## Nb₂HfCN₂ in I4/mmm, #139
r2SCAN meta-GGA results
formation energy from the elements: -1.17 eV per atom

## Sc₄C₃ in R3̄m, #166
GGA-PBE results
remark: doubtful: it includes the strain energy of another functional's geometry
formation energy from the elements: -0.38 eV per atom

## CeIr₂Ge₂ in P4/nmm, #129
GGA-PBE results
formation energy from the elements: -0.76 eV per atom

## MoSi₂C₃ in P3m1, #156
GGA-PBEsol results
formation energy from the elements: 0.11 eV per atom

## Fe₃Se₄ (triiron tetraselenide) in P4̄2m, #111
r2SCAN meta-GGA results
formation energy from the elements: -0.40 eV per atom
observed: Fe3Se4 (C2/m): formation enthalpy = -50.7 kcal/mol, or -0.314 eV/atom (298 K)

## NiMnAl₂O₆ in R3, #146
r²SCAN+U results
formation energy from the elements: -2.47 eV per atom

## alpha-dysprosium(III) sulfide
GGA-PBE results
formation energy from the elements: -2.09 eV per atom

## LiCdVO₄ (lithium cadmium vanadate) in Cmcm, #63
r2SCAN meta-GGA results
formation energy from the elements: -2.24 eV per atom

## Ho3TaN4 in Pm-3m
r2SCAN meta-GGA results
formation energy from the elements: -1.71 eV per atom

## Pb2SnCd2S5 in R3m
MACE-MPA-0 (machine-learned potential) results
formation energy from the elements: -0.49 eV per atom

## HfTiNb₂ in Fm3̄m, #225
r2SCAN meta-GGA results
formation energy from the elements: 0.14 eV per atom

## ludlockite PbFe₄As₁₀O₂₂
r²SCAN+U+rVV10 results
formation energy from the elements: -1.46 eV per atom

## FeCo₇H in F4̄3m, #216
r2SCAN meta-GGA results
formation energy from the elements: 0.02 eV per atom

## C15 HfZn2 in Fd-3m
r2SCAN meta-GGA results
formation energy from the elements: -0.29 eV per atom

## RuZnP in P4/nmm, #129
r2SCAN meta-GGA results
formation energy from the elements: -0.41 eV per atom

## LaPtSn in F-43m
r²SCAN+rVV10 results
formation energy from the elements: -1.00 eV per atom

## RbLiCl₂ in P4/nmm, #129
r²SCAN+rVV10 results
formation energy from the elements: -2.20 eV per atom

## H₁₀BPO₉ in P1, #1
r²SCAN+rVV10 results
formation energy from the elements: -1.45 eV per atom

## NaAg2Sb in Fm-3m
r2SCAN meta-GGA results
remark: doubtful: it includes the strain energy of another functional's geometry
formation energy from the elements: -0.14 eV per atom

## cubic perovskite BaNbO3 in Pm-3m
HSE06 hybrid DFT results
formation energy from the elements: -2.90 eV per atom

## alpha-dicalcium silicate in P3̄m1, #164
r2SCAN meta-GGA results
formation energy from the elements: -3.22 eV per atom
observed: Ca2SiO4 (larnite, P21/c): formation enthalpy = -2306.7 kJ/mol (298.15 K)

## TaVC2 in P-6m2
DFT-LDA results
formation energy from the elements: -0.34 eV per atom

## L10 CuAu in P4/mmm
r2SCAN meta-GGA results
formation energy from the elements: -0.06 eV per atom
observed: formation enthalpy = -18 kJ/mol, or -0.0932 eV per atom (at 320 K, by liquid tin solution calorimetry)

## Ag₂In₃ in P3̄m1, #164
MACE-MPA-0 (machine-learned potential) results
formation energy from the elements: 0.00 eV per atom